Simulation summary

Sr4MnAs4 (space group P4_2/nmc) was studied in r2SCAN, where its bulk elastic modulus equals 44 GPa.
VNi6Ir2 (space group C2/m) was studied in r2SCAN, where its volume equals 12 A^3/atom.
Within r2SCAN, Ti4Pt4In2BiSb (space group I-4) (+3% uniaxial strain along [110]) (remark: doubtful) is found to have a static dielectric constant of 27.
Y10RuGa3 (space group P6_3/mmc) was studied in r2SCAN, where its plasma frequency ωp equals 1.41 eV, its rms band velocity at the Fermi level equals 1.50 ×10⁵ m/s, its product of resistivity and mean free path equals 41.1 ×10⁻¹⁶ Ω m², its minimum plasma frequency equals 1.29 eV, its largest intraband plasma frequency equals 1.47 eV and its ρλ product along the best axis equals 38.5 ×10⁻¹⁶ Ω m².
Within r2SCAN, KAsOF4 (space group P21/c) is found to have a magnitude of the As quadrupole coupling constant of 44.2 MHz, an As NQR frequency ν_NQR (highest line) of 22.7 MHz, an EFG Vzz (O) of -13.2 ×10²¹ V/m², an O quadrupolar asymmetry parameter ηQ of 0.89, a magnitude of the O quadrupole coupling constant of 8.20 MHz and an O NQR frequency ν_NQR (highest line) of 2.21 MHz.
Within r2SCAN, ordered CsBa0.5Sr0.5As0.5Sb0.5 (space group Pmm2) is found to have a volume of 47 A^3/atom.
Rb3Sc2NpS6 (space group C2/m) was studied in HSE06, where its calculated Eg equals 1.8 eV.
When Cs2GeF6 (Fm-3m) is measured, the highest zone-centre phonon is 614 cm⁻¹ (powder, Raman). Cs2GeF6 (caesium hexafluorogermanate) (space group Fm-3m) was studied in PBEsol (remark: without LO-TO splitting), where its maximum zone-center phonon frequency (no LO-TO splitting) equals 593 1/cm.
Within r2SCAN, PrRu4Sb12 (space group Im-3) is found to have an intensity reflection coefficient at 450 nm of 54 %, an intensity reflection coefficient at 550 nm of 50 %, an intensity reflection coefficient at 633 nm of 49 % and an intensity reflection coefficient at 650 nm of 49 %.
Within r2SCAN, CsMgPO4·6H2O (space group F-43m) is found to have a largest purely electronic Pockels coefficient rel of 0.90 pm/V and a refraction index of 1.50.
SnHgS2 (space group P3m1) (+1.5% uniaxial strain along [11-20], other dimensions held) was studied in PBEsol (remark: doubtful: it relaxed to a cell whose proportions differ from the given one's by over 8%), where its wavenumber of the lowest-lying optical phonon at the Brillouin zone centre (negative if imaginary) equals 19.18 1/cm.
A Se vacancy defect in CsTbZnSe3 (space group Cmcm) (site 8f at 0 0.38 0.56) was studied in HSE06 (remark: further charges may be stable; 4f levels left out), where its (2+/+) CTL above the VBM equals 1.31 eV, its (2+/+) CTL below the CBM equals 1.67 eV, its (+/0) CTL above the VBM equals 1.34 eV and its donor ionization energy (+/0) equals 1.64 eV.